Computed values

According to r2SCAN+rVV10, Ga5As3Se3 [Pmm2] (at 300 K) has a median speed (heat carriers along the best direction) of 1.6 km/s and a median lifetime (heat carriers along the best direction) of 32 ps.
According to r²SCAN, Ta5Nb2Pt [No. 12] has an interband ε2 (3 eV) of 16 and an interband ε2 (5 eV) of 13.
According to r2SCAN with HSE06 band edges, Y vacancy in YNbO4 [C2/m] (in the growth that favours it most) (remark: By its imaginary polar vibration the perfect crystal would distort at 0 K, and these numbers are for the undistorted form) has a formation energy with Fermi level in mid gap of 2.37 eV.
According to r2SCAN+rVV10, Mg2In3Bi4 [No. 12] has an interband ε2 (3 eV) of 14 and an interband ε2 (5 eV) of 3.8.
At the r²SCAN level, MnCoNiSi [No. 216] shows a density of 7.30 g/cm³, a cohesive energy of 4.78 eV/atom and a states at Fermi level of 0.339 per eV per atom.
According to GGA-PBEsol, KRbAl2O4 [No. 82] has a volume of 15 Å³/atom.
At the LAK level, palladium hydride [No. 225] shows a volume of 9 Å³/atom. In experiments on it, the volume is 8.52 Å³/atom (diffraction).
According to r2SCAN+U, TlFeMo2O8 [No. 62] has an energy above hull of 0.0 meV/atom, a density of 5.10 g/cm³ and a formation energy with spin-orbit coupling of -1.785 eV/atom.